As measured, Cd0.25Zn0.75O (alloy, P63mc) has a band gap of 2.46 eV (film, near-band-edge luminescence).
Task: estimate the r²SCAN result for ordered Cd0.25Zn0.75O in Cm, #8 (lattice parameters set to MgZn3O4 values).
Answer: theoretical lowest direct band-gap energy E_dir 0.839 eV

Q: What does r²SCAN give for CaIn2As2O7 in R32, #155?
A: The average volume per atom is 17.5 Å^3/atom.

Task: estimate the r²SCAN result for PdAgGa3 in C2/m, #12.
Answer: imaginary part of the interband dielectric function at 0.5 eV 82, imaginary part of the interband dielectric function at 0.75 eV 61, imaginary part of the interband dielectric function at 1 eV 49, imaginary part of the interband dielectric function at 1.25 eV 41, imaginary part of the interband dielectric function at 1.5 eV 35 and imaginary part of the interband dielectric function at 2 eV 24

Q: What does r²SCAN give for Sc3Mg3Rh2 in P-62m?
A: The lightness (L*) is 79, the a* is -1, the CIE b* is 6 and the C* is 6.

Q: What does GGA-PBEsol give for ScRhSi in P-62m, #189?
A: The bulk modulus is 166 GPa.

Q: What does r2SCAN+rVV10 give for C5H6N4O in P21?
A: The single-crystal elastic constant C11 is 20.8 GPa, the single-crystal elastic constant C12 is 11.7 GPa, the single-crystal elastic constant C13 is 14.3 GPa, the single-crystal elastic constant C22 is 47.1 GPa, the single-crystal elastic constant C23 is 13.3 GPa and the single-crystal elastic constant C33 is 39.8 GPa.

Q: What does r2SCAN+rVV10 give for a BaSb2O6(10-12)/Sc2S3(001) junction?
A: The interface separation energy is 1.02 J/m2, the shortest distance across the interface is 1.89 Å and the potential step due to the interface dipole is 0.22 eV.

Task: estimate the r²SCAN result for MgCd3Zn2Se6 in Cm (-1.5% biaxial strain in the (001) plane).
Answer: average volume per atom 26.0 Å^3/atom

Task: estimate the r²SCAN result for Mg10TiSnO8(BO3)4 in C2/m.
Answer: main component V_zz of the EFG tensor at Ti 7.53 ×10²¹ V/m², EFG asymmetry (Ti) 0.44, magnitude of the Ti quadrupole coupling constant 45.0 MHz, position of the highest-frequency peak in the titanium NQR spectrum 9.44 MHz, main component V_zz of the EFG tensor at Sn 17.5 ×10²¹ V/m² and EFG asymmetry (Sn) 0.31

Q: What does r²SCAN give for Cs2SrP2O7 in C2/c, #15?
A: The P–O nearest-neighbor distance is 1.52 Å, the Sr–O nearest-neighbor distance is 2.49 Å and the Cs–O nearest-neighbor distance is 3.04 Å.

Q: What does r2SCAN+rVV10 and r2SCAN give for boehmite (AlO(OH)) in Cmc2_1, #36?
A: The Froehlich coupling parameter of the electron polaron is 1.74, the electron polaron binding energy is 193 meV, the electron-polaron mass m_pol is 0.63 m_0, the hole polaron coupling constant (Froehlich alpha) is 3.50, the polaronic binding energy of a hole is 405 meV and the effective longitudinal optical phonon frequency is 109 meV.

Q: What does r²SCAN give for TiCuPtAl in F-43m, #216?
A: The formation energy from the elements is -0.78 eV/atom.

Task: estimate the r2SCAN with spin–orbit coupling result for Ba3Sb2O in Pbam, #55 (remark: The undoped crystal's own electrons and holes change the coefficient by 10 μV/K or more up to 10¹⁸ per cm³ at 600 K and up to 10¹⁹ at 900 K, and the second set's often at heavier doping and lower temperature too. Those values, of which some even have their sign reversed, hang on the gap, and on giving electrons and holes the same relaxation time. r2SCAN usually makes a gap too narrow. HSE06 gives these bands a gap of 0.90 eV).
Answer: σ_a/τ (undoped, 300 K) 8.9e-06 ×10¹⁸ per Ω m s, σ_a/τ (undoped, 600 K) 0.011 ×10¹⁸ per Ω m s, σ_a/τ (undoped, 900 K) 0.15 ×10¹⁸ per Ω m s, undoped electrical conductivity over relaxation time along the b axis at 300 K 2.1e-05 ×10¹⁸ per Ω m s, undoped electrical conductivity over relaxation time along the b axis at 600 K 0.025 ×10¹⁸ per Ω m s and undoped electrical conductivity over relaxation time along the b axis at 900 K 0.29 ×10¹⁸ per Ω m s

Q: What does r²SCAN give for LuIrSn in P-62m?
A: The average volume per atom is 20.2 Å^3/atom.

Q: What does r2SCAN+rVV10 give for a CoAl(110)/Sr-terminated SrHfO3(101) stack (remark: this method failed a lab check: a work of adhesion's change between two substrates)?
A: The work of interfacial separation per unit area is 1.42 J/m2, the adhesion energy W_ad (capped at twice the metal's surface energy) is 1.42 J/m2 and the contact angle is 118 degrees.

Task: estimate the GGA-PBEsol result for the neutral V_In defect (site 1 of 2) in In2Ga2Al3N7 in R3m, #160 (42 atoms per supercell).
Answer: net spin magnetisation per cell 3 μ_B and highest spin magnetic moment among all atomic sites 0.564 μ_B